## AgAl2O3Cl in Cm
HSE06 results
ΔE$_{f}$: -2.18 eV per atom

## monoclinic indium selenide In$_{2}$Se$_{5}$ in C2/m, monoclinic
r2SCAN+rVV10 shifted to the HSE06 gap results
refractive index extrapolated to infinite wavelength: 3.14
electronic part of the relative permittivity (ε$_{el}$): 9.84
real refractive index (589 nm): 3.95
optical anisotropy Δn in the long-wavelength limit: 0.815
optical birefringence at 589 nm: 1.770
direct absorption onset at α = 1 μm⁻¹: 1.92 eV

## amorphous Si oxynitride with 45% N
r2SCAN+rVV10 results
remark: a learned potential made the glass
isochoric specific heat capacity from harmonic phonons at 100 K: 0.200 J g⁻¹ K⁻¹
isochoric specific heat capacity from harmonic phonons at 150 K: 0.351 J g⁻¹ K⁻¹
isochoric specific heat capacity from harmonic phonons at 200 K: 0.487 J g⁻¹ K⁻¹
isochoric specific heat capacity from harmonic phonons at 250 K: 0.605 J g⁻¹ K⁻¹
isochoric specific heat capacity from harmonic phonons at 300 K: 0.706 J g⁻¹ K⁻¹
isochoric specific heat capacity from harmonic phonons at 400 K: 0.859 J g⁻¹ K⁻¹

## monoclinic Cd2 Mg2 Se1 Te3 in C2, monoclinic, V$_{\mathrm{Cd}}$ defect
r2SCAN+rVV10 with HSE06 band edges results
remark: further charges may be stable
ε(2-/-) − E$_{v}$: 1.27 eV
E$_{c}$ − ε(2-/-): 1.06 eV

## cementite (Fe3C) in Pnma
vdW-DF2 results
mean atomic volume: 10.2 Å^3/atom
measured: volume = 9.70 Å³/atom (340 K, diffraction)

## MgSc2O in R-3m
PBEsol results
mean atomic volume: 16.9 Å^3/atom

## tetragonal intermetallic YPd$_{9}$Ga$_{2}$ in P4/mmm, tetragonal
r2SCAN results
calculated energy gap: 0.00 eV

## tetragonal intermetallic ZrAu$_{2}$Al$_{2}$ in P4/nmm, tetragonal
r2SCAN results
number of electrons in occupied 4d states per Zr atom: 3.0
centre of gravity of the occupied Zr 4d states with respect to the Fermi energy: -1.79 eV
number of electrons in occupied 5d states per Au atom: 9.6
centre of gravity of the occupied Au 5d states with respect to the Fermi energy: -5.80 eV
number of electrons in occupied 3p states per Al atom: 2.5
centre of gravity of the occupied Al 3p states with respect to the Fermi energy: -3.66 eV

## orthorhombic gadolinium yttrium oxide GdYO$_{3}$ in Pnma, orthorhombic
r2SCAN results
ΔE$_{f}$: -3.72 eV per atom

## Sc4TaCd5 in P4/mmm
M06-SX results
density of states within about 0.2 eV of the Fermi energy: 0.389 states/eV per atom

## gold(111)/ThH2-type diplatinum silicide (101)
r2SCAN+rVV10 results
W$_{sep}$: 2.28 J/m^2
metal–substrate work of adhesion W$_{a}$ (not exceeding 2σ_metal): 2.28 J/m^2
contact angle θ: 30 deg
interface distance d$_{int}$: 2.21 Å

## monoclinic barium zinc silicide BaZnSi in C2/m, monoclinic
r2SCAN results
mean atomic volume: 24.4 Å^3/atom
measured: BaZnSi (P63/mmc): volume = 26.90 Å³/atom (diffraction)

## trigonal germanium dioxide (10$\bar{1}$0) on an Al$_{6}$Ge$_{5}$(10$\bar{1}$1) substrate
r2SCAN+rVV10 results
shortest nearest-neighbor distance across the interface: 1.78 Å

## Ba7Sb4O in C2/m
r2SCAN results
mean atomic volume: 43.0 Å^3/atom

## SrCuAs in P63/mmc, V on Cu's site, in the growth that favours it most
r2SCAN with HSE06 band edges results
remark: further charges may be stable
formation energy (E$_{F}$ = E$_{g}$/2): 1.50 eV

## tetragonal intermetallic Ti$_{4}$Pd$_{4}$Au in I4/mmm, tetragonal
r2SCAN results
spectral reflectance R(λ) at 450 nm: 54 %
spectral reflectance R(λ) at 550 nm: 55 %
spectral reflectance R(λ) at 633 nm: 53 %
spectral reflectance R(λ) at 650 nm: 53 %

## Y4PtGa12 in Im-3m
r2SCAN results
resistivity ρ at 300 K: 29.0 uOhm cm

## cubic RbZnF$_{3}$
AFQMC results
mean atomic volume: 13.8 Å^3/atom
measured: RbZnF3 (P63/mmc): volume = 14.50 Å³/atom (diffraction)

## orthorhombic rubidium potassium copper carbide RbKCu$_{2}$C$_{4}$ in Pmmm, orthorhombic, 2 + 2 superlattice
PBEsol results
mean atomic volume: 23.3 Å^3/atom

## Rb2WBr6 in C2/m
r2SCAN+U+rVV10 results
Weiss temperature θ$_{W}$: -9.2 K

## triclinic intermetallic Ti$_{3}$Pd$_{4}$Au$_{2}$ in P$\bar{1}$, triclinic
r2SCAN results
number of electrons in occupied 3d states per Ti atom: 2.8
centre of gravity of the occupied Ti 3d states with respect to the Fermi energy: -2.20 eV
number of electrons in occupied 4d states per Pd atom: 9.3
centre of gravity of the occupied Pd 4d states with respect to the Fermi energy: -3.53 eV
number of electrons in occupied 5d states per Au atom: 9.6
centre of gravity of the occupied Au 5d states with respect to the Fermi energy: -5.39 eV

## tetragonal Ge1 Ni5 P1 in P4/mmm, tetragonal
PBEsol results
mean atomic volume: 11.2 Å^3/atom

## KCuCoCl5 in C2/c
r2SCAN+U+rVV10 results
energy above hull (E$_{hull}$): 42 meV per atom
crystal density: 2.92 g cm⁻³

## rhombohedral cesium barium calcium iodide Cs$_{6}$Ba$_{2}$CaI$_{12}$ in R$\bar{3}$, rhombohedral
r2SCAN results
magnetic moment: 0.00 μ_B/atom